DFT results

Formula & Space group & System & Method & Result & measured \\
\hline
rock-salt AgCl & - & pressure: 2 GPa & GGA-PBEsol & mean linear thermal expansion coefficient at 300 K 21.36 10⁻⁶/K; mean Grüneisen parameter at 300 K 2.099; heat capacity at constant pressure at 300 K 50.44 J/(mol K); entropy at 298.15 K 91.82 J/(mol K) & AgCl (Fm-3m) at ambient pressure: linear thermal expansion coefficient = 30.01 10⁻⁶/K (298 K), standard entropy = 22.97 cal/(mol K) (298 K, low-temperature calorimetry); AgCl (face centered cubic, Fm-3m) at ambient pressure: heat capacity = 50.8 J/(mol K); AgCl (rock salt, Fm-3m) at ambient pressure: Grüneisen parameter = 2.08 (300 K) \\
Ni$_{5}$PrAs$_{3}$ & Cmcm & - & a learned potential, quasi-harmonic to first order, at constant pressure, on a structure that the potential relaxed and DFT didn't & heat capacity at constant pressure at 300 K by a learned potential 213.3 J/(mol K) & - \\
B2 NiAl & Pm-3m & at 7.5 GPa & GGA-PBE & mean linear thermal expansion coefficient at 300 K 10.30 10⁻⁶/K; mean Grüneisen parameter at 300 K 1.844; heat capacity at constant pressure at 300 K 45.38 J/(mol K); entropy at 298.15 K 49.70 J/(mol K) & NiAl (B2 (CsCl type), Pm-3m) at ambient pressure: linear thermal expansion coefficient = 15.1 10⁻⁶/K; NiAl (Pm-3m) at ambient pressure: heat capacity = 45.9 J/(mol K) (300 K); NiAl (cubic, Pm-3m) at ambient pressure: standard entropy = 54.1 J/(mol K) (298 K) \\
MgAgAs-type PtLuSb & - & - & r²SCAN, harmonic & ratio of the lowest phonon gap's upper edge to its lower (1 if there is no gap) by r2SCAN 1; top of the phonon spectrum by r2SCAN 175 cm⁻¹; lowest optical phonon at Γ (negative if imaginary) by r2SCAN 135 cm⁻¹; harmonic heat capacity at 298 K by r2SCAN 72.6 J/(mol K); mean frequency of Sb's vibrations by r2SCAN 138 cm⁻¹; root-mean-square displacement of Sb along one axis at 298 K by r2SCAN 0.067 Å & - \\
Pd$_{3}$LaS$_{4}$ & Pm$\bar{3}$n & - & r²SCAN, quasi-harmonic to first order, at constant pressure, with the electrons' part, if any & heat capacity at constant pressure at 300 K by r2SCAN 186.4 J/(mol K) & - \\
BaAg$_{2}$Te$_{2}$ & I4/mmm & element: Ag & PET-OMAD, harmonic (on a structure that the potential relaxed and DFT didn't) & ratio of the lowest phonon gap's upper edge to its lower (1 if there is no gap) by a learned potential 1; zero-point energy by a learned potential 14.7 meV per atom; vibrational entropy at 298 K by a learned potential 259.5 J/(mol K); harmonic heat capacity at 298 K by a learned potential 123.0 J/(mol K); mean frequency of Ag's vibrations by a learned potential 73 cm⁻¹; root-mean-square displacement of Ag along one axis at 298 K by a learned potential 0.154 Å & - \\
GaSrSiH & P3m1 & - & PET-OMAD-S (machine-learned potential) & entropy at 298.15 K 103.68 J/(mol K) & - \\
In4As3Sb & P3m1 & - & PET-OMAD-S (machine-learned potential) & lowest optical phonon at the zone centre (negative if imaginary) 29.57 cm⁻¹; mean linear thermal expansion coefficient at 300 K 4.334 10⁻⁶/K; thermal expansion coefficient across the c axis at 300 K 5.921 10⁻⁶/K; thermal expansion coefficient along the c axis at 300 K 1.159 10⁻⁶/K; mean Grüneisen parameter at 300 K 0.479; heat capacity at constant pressure at 300 K 191.84 J/(mol K) & - \\